First-principles data

tetragonal NbPd₁₂Au₃ (P4/mmm) by r²SCAN → formation energy relative to the convex hull 22 meV per atom, cohesive energy per atom 4.31 eV/atom, N(EF) 0.80 per eV per atom, band value of the electronic specific heat coefficient 30.2 mJ/(mol K²), theoretical density 13.14 g/cc, energy of formation including the spin-orbit interaction -0.191 eV/atom
La4Zn2InAl (R-3m) by r²SCAN → formation energy relative to the convex hull 37 meV per atom, cohesive energy per atom 3.50 eV/atom, N(EF) 1.03 per eV per atom, band value of the electronic specific heat coefficient 19.36 mJ/(mol K²), theoretical density 6.09 g/cc
InRhIrO6 (P-31c) by r²SCAN → formation energy relative to the convex hull 100 meV per atom, cohesive energy per atom 4.63 eV/atom, N(EF) 0.21 per eV per atom, band value of the electronic specific heat coefficient 4.50 mJ/(mol K²), theoretical density 8.09 g/cc, energy of formation including the spin-orbit interaction -1.082 eV/atom
La6As4P (Cmcm) by r2SCAN+rVV10 → formation energy relative to the convex hull 44 meV per atom, cohesive energy per atom 5.37 eV/atom, N(EF) 0.41 per eV per atom, band value of the electronic specific heat coefficient 10.8 mJ/(mol K²), theoretical density 5.86 g/cc
tetragonal Sc₅Mg₄Al (P4/mmm) by r²SCAN → formation energy relative to the convex hull 12 meV per atom, cohesive energy per atom 3.19 eV/atom, N(EF) 0.80 per eV per atom, band value of the electronic specific heat coefficient 18.7 mJ/(mol K²), theoretical density 2.59 g/cc
Hf4PdCuP2 (Pm) by r²SCAN → formation energy relative to the convex hull 79 meV per atom, cohesive energy per atom 5.94 eV/atom, N(EF) 0.51 per eV per atom, band value of the electronic specific heat coefficient 9.52 mJ/(mol K²), theoretical density 11.52 g/cc, energy of formation including the spin-orbit interaction -0.911 eV/atom
orthorhombic Ca₄Rh (Cmce) by r2SCAN+rVV10 → formation energy relative to the convex hull 37 meV per atom, cohesive energy per atom 3.13 eV/atom, N(EF) 0.61 per eV per atom, band value of the electronic specific heat coefficient 7.25 mJ/(mol K²), theoretical density 2.49 g/cc
tetragonal Ba₂MgPd₄Ga₃ (P-4m2) by r²SCAN → formation energy relative to the convex hull 43 meV per atom, cohesive energy per atom 3.75 eV/atom, N(EF) 0.50 per eV per atom, band value of the electronic specific heat coefficient 11.9 mJ/(mol K²), theoretical density 7.15 g/cc
Cu9In4 (P-43m) by r²SCAN → formation energy relative to the convex hull 16 meV per atom, cohesive energy per atom 3.46 eV/atom, N(EF) 0.18 per eV per atom, band value of the electronic specific heat coefficient 5.6 mJ/(mol K²), theoretical density 9.11 g/cc
orthorhombic DyMnB₄ (Pbam) by r²SCAN → formation energy relative to the convex hull 0.0 meV per atom, N(EF) 0.25 per eV per atom, band value of the electronic specific heat coefficient 3.60 mJ/(mol K²), theoretical density 7.46 g/cc, net magnetisation without the 4f contribution 0.00 μB per formula unit
tetragonal RhPtZnAl (P4mm) by r²SCAN → formation energy relative to the convex hull 36 meV per atom, cohesive energy per atom 4.91 eV/atom, N(EF) 0.28 per eV per atom, band value of the electronic specific heat coefficient 2.60 mJ/(mol K²), theoretical density 11.84 g/cc, energy of formation including the spin-orbit interaction -0.848 eV/atom
orthorhombic CaPdGe₂ (Cmcm) by r²SCAN → formation energy relative to the convex hull 34 meV per atom, cohesive energy per atom 4.13 eV/atom, N(EF) 0.36 per eV per atom, band value of the electronic specific heat coefficient 3.36 mJ/(mol K²), theoretical density 6.01 g/cc
orthorhombic MnNi₆Pt₅ (Cmmm) by r²SCAN → formation energy relative to the convex hull 45 meV per atom, cohesive energy per atom 5.15 eV/atom, N(EF) 1.02 per eV per atom, band value of the electronic specific heat coefficient 28.8 mJ/(mol K²), theoretical density 14.72 g/cc, energy of formation including the spin-orbit interaction -0.180 eV/atom
monoclinic Sc₄Rh₂Pt₃ (C2/m) by r²SCAN → formation energy relative to the convex hull 86 meV per atom, cohesive energy per atom 5.98 eV/atom, N(EF) 0.40 per eV per atom, band value of the electronic specific heat coefficient 8.46 mJ/(mol K²), theoretical density 10.62 g/cc, energy of formation including the spin-orbit interaction -1.073 eV/atom
rhombohedral Pd₃ZnIn₃ (R-3m) by r²SCAN → formation energy relative to the convex hull 105 meV per atom, cohesive energy per atom 3.46 eV/atom, N(EF) 0.39 per eV per atom, band value of the electronic specific heat coefficient 6.37 mJ/(mol K²), theoretical density 9.37 g/cc
tetragonal Nd₅Ir₃ (P4/ncc) by r²SCAN (remark: 4f levels left out) → formation energy relative to the convex hull 0.0 meV per atom, N(EF) 0.71 per eV per atom, band value of the electronic specific heat coefficient 13.52 mJ/(mol K²), theoretical density 10.42 g/cc, energy of formation including the spin-orbit interaction -0.704 eV/atom [experimental value: formation enthalpy -477.6 kJ/mol (powder, direct synthesis calorimetry)]
tetragonal YRh₂P₂ (P4/nmm) by r²SCAN → formation energy relative to the convex hull 65 meV per atom, cohesive energy per atom 5.54 eV/atom, N(EF) 0.43 per eV per atom, band value of the electronic specific heat coefficient 5.10 mJ/(mol K²), theoretical density 7.45 g/cc
hexagonal PtIn (P6₃/mmc) by r²SCAN → formation energy relative to the convex hull 0.0 meV per atom, cohesive energy per atom 4.67 eV/atom, N(EF) 0.30 per eV per atom, band value of the electronic specific heat coefficient 1.42 mJ/(mol K²), theoretical density 12.66 g/cc, energy of formation including the spin-orbit interaction -0.590 eV/atom
monoclinic CuAgZn (C2/m) by r²SCAN → formation energy relative to the convex hull 73 meV per atom, cohesive energy per atom 2.75 eV/atom, N(EF) 0.27 per eV per atom, band value of the electronic specific heat coefficient 1.89 mJ/(mol K²), theoretical density 9.24 g/cc
monoclinic Ca₃Ni₄Ga₂ (C2/m) by r²SCAN → formation energy relative to the convex hull 0.0 meV per atom, cohesive energy per atom 3.76 eV/atom, N(EF) 0.54 per eV per atom, band value of the electronic specific heat coefficient 11.43 mJ/(mol K²), theoretical density 4.94 g/cc
tetragonal FeAu₈ (I4/mmm) by r²SCAN → formation energy relative to the convex hull 43 meV per atom, cohesive energy per atom 3.52 eV/atom, N(EF) 0.40 per eV per atom, band value of the electronic specific heat coefficient 8.46 mJ/(mol K²), theoretical density 17.56 g/cc, energy of formation including the spin-orbit interaction 0.037 eV/atom
hexagonal ScPdP (P-62m) by r²SCAN → formation energy relative to the convex hull 17 meV per atom, cohesive energy per atom 5.16 eV/atom, N(EF) 0.12 per eV per atom, band value of the electronic specific heat coefficient 0.87 mJ/(mol K²), theoretical density 6.37 g/cc
hexagonal LaMn₂Ni₃ (P6/mmm) by r²SCAN → formation energy relative to the convex hull 39 meV per atom, cohesive energy per atom 4.30 eV/atom, N(EF) 0.50 per eV per atom, band value of the electronic specific heat coefficient 7.02 mJ/(mol K²), theoretical density 7.52 g/cc
orthorhombic CaAu₂Ge (Cmcm) by r²SCAN → formation energy relative to the convex hull 47 meV per atom, cohesive energy per atom 3.78 eV/atom, N(EF) 0.33 per eV per atom, band value of the electronic specific heat coefficient 3.08 mJ/(mol K²), theoretical density 10.43 g/cc, energy of formation including the spin-orbit interaction -0.585 eV/atom
Mg6ZnSn (P4/mmm) by r²SCAN → formation energy relative to the convex hull 58 meV per atom, cohesive energy per atom 1.95 eV/atom, N(EF) 0.37 per eV per atom, band value of the electronic specific heat coefficient 6.96 mJ/(mol K²), theoretical density 3.26 g/cc, energy of formation including the spin-orbit interaction -0.071 eV/atom
orthorhombic ZrTiSn (Pnma) by r²SCAN → formation energy relative to the convex hull 20 meV per atom, cohesive energy per atom 5.06 eV/atom, N(EF) 0.54 per eV per atom, band value of the electronic specific heat coefficient 3.84 mJ/(mol K²), theoretical density 6.77 g/cc, energy of formation including the spin-orbit interaction -0.513 eV/atom
monoclinic Au₆Zn₅Sn (P2/m) by r²SCAN → formation energy relative to the convex hull 81 meV per atom, cohesive energy per atom 2.73 eV/atom, N(EF) 0.25 per eV per atom, band value of the electronic specific heat coefficient 7.2 mJ/(mol K²), theoretical density 13.52 g/cc, energy of formation including the spin-orbit interaction -0.139 eV/atom
Ba7Al4Ge9 (Fmm2) by r²SCAN → formation energy relative to the convex hull 2 meV per atom, cohesive energy per atom 3.80 eV/atom, N(EF) 0.37 per eV per atom, band value of the electronic specific heat coefficient 17.2 mJ/(mol K²), theoretical density 4.91 g/cc
tetragonal LaCrFeP₂ (I-4m2) by r²SCAN → formation energy relative to the convex hull 125 meV per atom, cohesive energy per atom 4.68 eV/atom, N(EF) 0.28 per eV per atom, band value of the electronic specific heat coefficient 3.25 mJ/(mol K²), theoretical density 6.06 g/cc
hexagonal Pu₃PtIn₃Ge₂ (P-62m) by r²SCAN → formation energy relative to the convex hull 0.0 meV per atom, cohesive energy per atom 4.07 eV/atom, N(EF) 0.79 per eV per atom, band value of the electronic specific heat coefficient 16.65 mJ/(mol K²), theoretical density 11.38 g/cc, energy of formation including the spin-orbit interaction -0.676 eV/atom
tetragonal Sr₂Pt₃AgSb₄ (P-4m2) by r²SCAN → formation energy relative to the convex hull 34 meV per atom, cohesive energy per atom 4.15 eV/atom, N(EF) 0.33 per eV per atom, band value of the electronic specific heat coefficient 7.7 mJ/(mol K²), theoretical density 9.42 g/cc, energy of formation including the spin-orbit interaction -0.759 eV/atom
tetragonal Ca₂MgPt₃Ga₄ (P-4m2) by r²SCAN → formation energy relative to the convex hull 54 meV per atom, cohesive energy per atom 4.25 eV/atom, N(EF) 0.48 per eV per atom, band value of the electronic specific heat coefficient 11.2 mJ/(mol K²), theoretical density 8.37 g/cc, energy of formation including the spin-orbit interaction -0.807 eV/atom